First-principles data

1. CaNi<sub>2</sub>As<sub>2</sub> in P4/nmm: r2SCAN calculated band gap 0.00 eV [expt.: CaNi2As2 (I4/mmm): band gap = 0 eV (a metal, no gap)]
2. PtS in P4<sub>2</sub>/mmc, [001] axis strained uniaxially by -2.25%: HSE06 calculated band gap 1.79 eV [expt.: unstrained PtS (P42/mmc): optical gap = 0.8 eV (300 K, direct)]
3. fergusonite YNbO<sub>4</sub> in C2/c: evGW0 calculated band gap 5.93 eV [expt.: band gap = 4.56 eV (monoclinic fergusonite, powder, 300 K, diffuse reflectance)]
4. Al<sub>4</sub>P<sub>3</sub>As in P-4m2, keeping the Ga<sub>4</sub>P<sub>3</sub>As lattice: LDA calculated band gap 1.23 eV
5. Ta<sub>3</sub>TiC<sub>4</sub> in Cmmm: PBE calculated band gap 0.00 eV
6. SrCaPb in Pnma: r2SCAN calculated band gap 0.60 eV
7. CsH in Pm-3m: HSE06 calculated band gap 3.65 eV [expt.: CsH (Fm-3m): band gap = 4.4 eV (at zero pressure)]
8. LiTaO3 in R-3c: HSE06 calculated band gap 4.84 eV [expt.: LiTaO3 (R3c): band gap = 4.71 eV (UV absorption edge)]